DFT results

[PBEsol] IrCo3Si2 [Pmc21]: density of states within about 0.4 eV of the Fermi energy = 0.872 states/eV per atom, spin polarization near the Fermi level = -7.22 %, maximum site-projected spin moment = 0.591 μB
[SevenNet-0 (machine-learned potential)] FePtNi2 [P4/mmm]: lowest optical phonon frequency at Γ (imaginary shown as negative) = 53.48 1/cm
[r²SCAN] Na2HgSiS2Se2 [C2] (remark: without LO-TO splitting): highest phonon wavenumber at q = 0 (without LO–TO splitting) = 545 1/cm
[PBEsol] TaCoIrAl [Pmmm] (remark: without LO-TO splitting): highest phonon wavenumber at q = 0 (without LO–TO splitting) = 360 1/cm
[LDA] HfVSn2S8 [P3m1], spin polarization neglected (remark: doubtful: it includes the strain energy of another functional's geometry): energy relative to the ferromagnetically initialized configuration = 107.7 meV per V atom
[r²SCAN] CdGa4P4S [R3m], calculated at 300 K: median group velocity of heat-carrying phonons along the direction of highest thermal conductivity = 2.1 km s⁻¹, median relaxation time τ of the heat carriers in the direction of maximum thermal conductivity = 49 ps
[r²SCAN+rVV10] F-43m TiPtSn(110) on Fd-3m ZnGa2O4(110): W_sep = 2.22 J m-2, shortest interatomic distance across the interface = 1.85 angstrom, interface dipole potential step ΔV = -0.49 eV
[r²SCAN] Sr2MnPaS6 [P21/c]: Fermi-level DOS projected onto Sr 4d orbitals (per eV per Sr atom) = 0.005, Fermi-level DOS projected onto Mn 3d orbitals (per eV per Mn atom) = 0.15, Fermi-level DOS projected onto Pa 6d orbitals (per eV per Pa atom) = 0.017, Fermi-level DOS projected onto Pa 5f orbitals (per eV per Pa atom) = 0.11, Fermi-level DOS projected onto S 3p orbitals (per eV per S atom) = 0.054
[r²SCAN+U] DyNi(SO4)(OH)3 [Pnma], calculated at 300 K: wavenumber below which vibrational modes carry 50% of the heat current = 53 1/cm, wavenumber below which vibrational modes carry 90% of the heat current = 229 1/cm
[r²SCAN] Y3RhPt2InGe2 [Amm2] (remark: metallic, and in good metals electrons carry most of the heat): B/G ratio = 2.55, longitudinal elastic wave velocity (v_l) = 4.39 km s⁻¹, transverse wave speed c_T = 2.22 km s⁻¹, average acoustic velocity = 2.49 km s⁻¹, θ_D = 274 K, theoretical minimum κ_L = 0.67 W/(m K)
[r²SCAN] Pd5CuSb [P4/mmm]: reflectance at 450 nm = 56 %, reflectance at 550 nm = 58 %, reflectance at 633 nm = 60 %, reflectance at 650 nm = 60 %
[r²SCAN] monoclinic LaPO4, calculated at 300 K: κ_ph ∥ a = 4.3 W/(m K), lattice thermal conductivity along the b axis = 3.2 W/(m K), κ_L along c = 3.7 W/(m K); vs expt.: thermal conductivity 3.61 W/(m K) (polycrystal, 298 K, from thermal diffusivity)